DFT results

NpRh2Sn (Fm-3m) by r2SCAN => largest atomic moment 3.36 μB, magnetisation 0.00 T, size of the spin polarisation at Fermi level 0.0 %, lead of parallel spins over the best other order -35 meV per magnetic atom
RbTl2AlF6 (Fm-3m) by HSE06 => theoretical band gap 5.92 eV
Mn2VO5 (C2/c) by r²SCAN+U => formation energy -2.11 eV/atom
Rb3Ta3O6(BO3)2 (P-62m) by r2SCAN => net magnetic moment 0.00 μB/atom
InP, uniaxial strain ∥ [001]: -1.5% by PBEsol on HSE06 bands with spin–orbit coupling => electron mobility at 300 K (mean over directions) 3685 cm²/(V s), electron mobility at 300 K (along the stress) 3751 cm²/(V s), electron mobility at 300 K (across the stress, on average) 3651 cm²/(V s), hole mobility at 300 K (mean over directions) 258.9 cm²/(V s), hole mobility at 300 K (along the stress) 341.9 cm²/(V s), hole mobility at 300 K (across the stress, on average) 217.3 cm²/(V s); vs lab value: InP (cubic, -43m, F-43m): electron mobility 4600 cm²/(V s) (300 K, undoped); unstrained InP (F-43m): hole mobility 200 cm²/(V s) (300 K, handbook's upper value for pure samples)
KAgCdTe2 (I-4m2) by HSE06 => theoretical band gap 1.57 eV
Ba2HgO2Cl2 (Cmce) by r2SCAN => volume 23.9 Å³/atom
HgAuSCl (P21/m) by r²SCAN+D3 => net magnetic moment 0.00 μB/atom
Al (Fm-3m), +2% uniaxial strain along [001] by PBEsol => density of states within about 0.2 eV of the Fermi level 0.405 states/eV per atom, mean Fermi velocity 14.43 10⁵ m/s, Drude plasma energy (mean over directions) 12.43 eV, Drude plasma energy (in the basal plane) 12.33 eV, Drude plasma energy (along c) 12.63 eV, resistivity times mean free path, ρλ (mean over directions) 5.055 10⁻¹⁶ Ω m²; vs lab value: unstrained Al (Fm-3m): plasma energy 14.98 eV, plasma energy 12.5 eV (Drude fit to optical data), product of resistivity and mean free path 7.6 10⁻¹⁶ Ω m² (single crystal, by Fuchs' model, residual resistivity against thickness); unstrained Al (fcc, Fm-3m): plasma energy 14.75 eV (optical)
MoB (Pnma) by r2SCAN => formation energy -0.48 eV/atom; vs lab value: MoB (I41/amd): formation enthalpy -103.9 kJ/mol, or -0.5384 eV/atom (powder, 298 K)
CsSnI2Cl (Pnma) by G0W0 with spin-orbit coupling => theoretical band gap 3.76 eV
U3Rh2HgZn3 (P-62m) by r2SCAN => volume 20.0 Å³/atom